Computed values

At the r²SCAN level, La6MoO12 (R-3) shows a volume per atom of 16.0 Å³ per atom.

At the SCAN level, N_O (site 6 of 6) in K3TaNb2O9 (Cm) (N doping level: 11.1%) shows a total spin magnetic moment of the cell of 1 Bohr magnetons and a maximum local spin moment of 0.618 Bohr magnetons.

At the PBEsol level, PbSnSSe (R3m) shows a compression modulus of 57 GPa.

According to r²SCAN, GdPtPb (P-62m) has a −ΔE_rxn for N2 uptake of 2.95 eV per molecule and a first-step N2 uptake by mass of 1.6 %.

At the r²SCAN+rVV10 level, matlockite-type SrBrF shows a crystal density of 4.81 g/cm^3, an energy relative to competing phases of -76 meV/atom and a cohesive energy of 4.87 eV atom⁻¹.

At the r²SCAN level, BaCu4As2 (R-3m) shows a crystal density of 7.18 g/cm^3, an energy relative to competing phases of 47 meV/atom, a cohesive energy of 3.73 eV atom⁻¹ and a total density of states (TDOS) at E_F of 0.22 per eV per atom.

As measured, AcBr3 (P63/m) has a volume of 33.06 Å³/atom (diffraction). At the r²SCAN+rVV10 level, AcBr3 (Cmcm) shows a volume per atom of 31.8 Å³ per atom.

According to PBE+D3(BJ), a 2D slab of Bi4AsTe4Cl (C2/m) (number of layers: 2) has an energy of cleavage of 0.46 J/m².

At the r²SCAN level, Nd3O4Cl (Pmma) (remark: 4f moments left out) shows a total magnetic moment per atom of 0.00 μB/atom.

At the HSE06 level, Li5CSe2 (Immm) shows a calculated band-gap energy of 3.30 eV.

At the r²SCAN level, WRePt (Ama2) shows an enthalpy of formation of -0.10 eV atom⁻¹.

At the r²SCAN level, LuZrNi2H6 (Amm2) shows a shear modulus μ of 71 GPa and a tensile modulus of 181 GPa.

At the r²SCAN+rVV10 level, CaBe2As2 (P-3m1) shows a crystal density of 3.95 g/cm^3, an energy relative to competing phases of -116 meV/atom and a cohesive energy of 3.99 eV atom⁻¹.

According to r²SCAN, of the electrons alone, CsTlSn2Te4 (I222) has a refr. index of 3.523 and a n_max − n_min of 1.032.

According to PBE, NiGa2 (P-3m1) (at the lattice parameters of NiAl2) has a lowest zone-centre optic mode frequency (negative when imaginary) of 69.31 1/cm.

According to PBE, Hf2NbV6 (I41/amd) has an enthalpy of formation of 0.01 eV atom⁻¹.

When CaSe (NaCl type, Fm-3m) at ambient pressure is measured, the band gap is 3.85 eV (single crystal, 2 K, indirect, X conduction band to Γ valence band). At the GW (G0W0@PBE) level, rock-salt CaSe (P = 4 GPa) shows a calculated band-gap energy of 3.34 eV.

At the vdW-DF3-opt2 level, PdSeS (P21/c) shows an enthalpy of formation of -0.28 eV atom⁻¹.

In the lab, ZnGa2Te4 (defect chalcopyrite, I-4) shows a band gap of 1.35 eV (298 K). At the HSE06 level, ZnGa2Te4 (P-42m) shows a calculated band-gap energy of 1.40 eV.

According to r²SCAN, YNi2 (Fd-3m) (remark: doubtful) has a mean density of states in a window of roughly ±0.2 eV centred on E_F of 0.482 states/eV per atom.

At the r²SCAN+rVV10 level, ZnIBr (I212121) shows an enthalpy of formation of -0.83 eV atom⁻¹.

At the r²SCAN level, Mn2Cu4InSn (R-3m) shows a crystal density of 8.40 g/cm^3, a cohesive energy of 3.49 eV atom⁻¹ and a total density of states (TDOS) at E_F of 0.25 per eV per atom.

Experiment gives KZnF3 (Pm-3m) a density of 4.02 g/cm³ (perovskite). According to r²SCAN, cubic perovskite KZnF3 has a crystal density of 4.05 g/cm^3, an energy relative to competing phases of -23 meV/atom and a cohesive energy of 3.83 eV atom⁻¹.

At the r²SCAN level, Ba2CdTl3 (P3m1) shows a total magnetic moment per atom of 0.00 μB/atom.

At the PBE level, Pa3U (Pm-3m) shows a largest local moment of 1.53 Bohr magnetons, a magnetization of 0.00 T, a modulus of the electron spin polarization P(E_F) of 0.0 % and an E(lowest non-FM order) − E(FM) of -34 meV per magnetic atom.

According to HSE06, KSr2GaTe4 (I-42m) has a calculated min. direct gap of 2.39 eV, a crystal density of 4.85 g/cm^3 and an energy relative to competing phases of 100 meV/atom.

At the r²SCAN level, TaW3 (Pm-3m) shows a lowest zone-centre optic mode frequency (negative when imaginary) of 94.41 1/cm.

Measurements on AgBiTe2 (phase not stated) find a density of 8.14 g/cm³ (X-ray density). At the r²SCAN+rVV10 level, AgBiTe2 (P3m1) (ISPIN = 1) shows a crystal density of 7.32 g/cm^3 and a cohesive energy of 2.85 eV atom⁻¹.

According to r²SCAN+D4, TeS (P3221) has an enthalpy of formation of 0.05 eV atom⁻¹.

At the r²SCAN+rVV10 level, RbCd4As3 (R-3m) shows a LSPR quality factor −ε′/ε″ (λ = 633 nm) of 0.00, a power reflection coefficient at 633 nm of 34 %, a luminous transmittance in daylight (10 nm film) of 48 %, a polarization contrast in reflectance at 633 nm of 1 points, a ⟨ε_2^inter⟩ (λ = 800–2500 nm) of 3.6 and a spectrally averaged (700–1350 nm) volume-normalised absorption of a small nanosphere in water of 2.4 μm² per μm³.

According to LDA, D03 LaMg3 (remark: doubtful) has an average electron speed at the Fermi level of 5.162 10⁵ m/s.

According to r²SCAN, perovskite CaTcO3 has a total magnetic moment per atom of 0.00 μB/atom.